formula, symmetry, observed, theory, atomic volume [A^3/atom]
CoVO4, No. 12, -, r²SCAN+U, 10.6
Sc2HfIn, P4/mmm, -, DFT-r2SCAN, 22.8
TlAsF6, No. 148, -, BEEF-vdW, 17.3
ScAgS2, No. 113, -, DFT-r2SCAN, 19.4
AlB2-type CrB2, -, volume = 7.82 Å³/atom (diffraction), DFT-r2SCAN, 7.8
RhCuB, No. 43, -, DFT-r2SCAN, 11.3
Mn2CoPb3, Cmmm, -, DFT-r2SCAN, 22.0
YMg3Ru, No. 11, -, DFT-r2SCAN, 21.9